DFT results

Cs₂SiS₃ (space group C2/m, #12), +2% uniaxial strain along [100] by PET-OMat-S (machine-learned potential) → strain energy 0.902 meV/atom, tension-positive uniaxial stress 0.422 GPa
LiVOsGe (space group F4̄3m, #216) by HSE06 hybrid DFT (remark: doubtful: it includes the strain energy of another functional's geometry) → enthalpy of formation -0.47 eV atom⁻¹
ZrFeSi (space group Pnma) by r2SCAN + spin-orbit coupling → magnetocrystalline anisotropy constant 0.37 MJ/m³, magnetocrystalline anisotropy (MCA) 0.11 meV per magnetic atom, magnetic anisotropy field HK 1.8 T, hardness parameter κ 1.33, theoretical (BH)_max 52 kJ/m³, net spin magnetization 0.51 T
Rh₃Si₄ (space group Pnma, #62) by r2SCAN meta-GGA → distance between the nearest rhodium and silicon atoms 2.32 angstrom
Y₂MnCrO₆ (space group P2₁/c, #14), (101̄) face, terminated by 2 O, with O beneath, from the bulk band edges by r2SCAN+U → surface ionisation energy 5.07 eV
Ni₃Rh₂ (space group R3̄m, #166) by r2SCAN meta-GGA → Re(ε) at 633 nm -19, Im(ε) at 633 nm 28
Sr₃In₂Sn₄ (space group C2/m, #12) by r2SCAN meta-GGA → stiffness coefficient c46 3.9 GPa
rhombohedral Sb₂Te₃ by HSE06 hybrid DFT (remark: without LO-TO splitting) → highest Γ-point phonon frequency 178 1/cm [experiment: highest zone-centre phonon 165.3 cm⁻¹ (rhombohedral layered tetradymite type, single crystal, 300 K, Raman spectroscopy)]